Measured properties

formula & method & unit cell volume [Å³] \\
\hline
NaNbO3 (Pmmn, Z = 24, diffraction) & experiment & 1453 \\
SrAgAs (P63/mmc, Z = 2, diffraction) & experiment & 147.3 \\
CoF3 (P321, 12 atoms per cell, diffraction) & experiment & 147 \\
HfV2 (MgCu2 type, Fd-3m, Z = 8) & experiment & 404.7 \\
Na8(AlGeO4)6Cl2 (sodalite, P-43n, 46 atoms per cell) & experiment & 739.7 \\
Rb6MnTe4 (P63mc, 22 atoms per cell, single crystal, single-crystal X-ray diffraction) & experiment & 946 \\
LiFeAs (tetragonal, P4/nmm, Z = 2, 215 K) & experiment & 91.48 \\
ThSeO (P4/nmm, Z = 2, single crystal, 100 K, single-crystal X-ray diffraction) & experiment & 113.3 \\
CrAgS2 (R3m, hexagonal axes, 12 atoms per cell, diffraction) & experiment & 217.3 \\
Mg2SnO4 (alloy, Fd-3m, 56 atoms per cell, powder X-ray diffraction) & experiment & 649 \\
CePtIn (P-62m, Z = 3) & experiment & 206.3 \\
AgBiSCl2 (orthorhombic Cmcm, Cmcm, 20 atoms per cell, X-ray diffraction) & experiment & 480.5 \\
CeBe13 (NaZn13 type, Fm-3c, 112 atoms per cell) & experiment & 1118 \\
NaMnF3 (Pnma, Z = 4, diffraction) & experiment & 255.2 \\
LaPt5 (P6/mmm, 6 atoms per cell, diffraction) & experiment & 110.5 \\
MgCo2 (P63/mmc, 12 atoms per cell, powder X-ray diffraction) & experiment & 162.1 \\
LaAl3 (P63/mmc, Z = 2, powder, X-ray diffraction) & experiment & 177.2 \\
CdTe (diamond-like, F-43m, Z = 4) & experiment & 269.6 \\
CeInAu (P-62m, Z = 3, diffraction) & experiment & 218.4 \\
LuInAu2 (Heusler type, Fm-3m, Z = 4, 298 K, cubic cell doubled relative to CsCl cell) & experiment & 317.5 \\
LiH (rock-salt, Fm-3m, Z = 4, single crystal, 298 K, deuteride, 7LiD isotopic composition, x-ray diffraction) & experiment & 67.38 \\
InSb (zincblende, F-43m, 8 atoms per cell) & experiment & 271.8 \\
Sr4Bi6Se13 (P21/m, Z = 2, 293 K, diffraction) & experiment & 1329 \\
Ca (γ, hcp, P63/mmc, 2 atoms per cell, 723 K) & experiment & 89.98 \\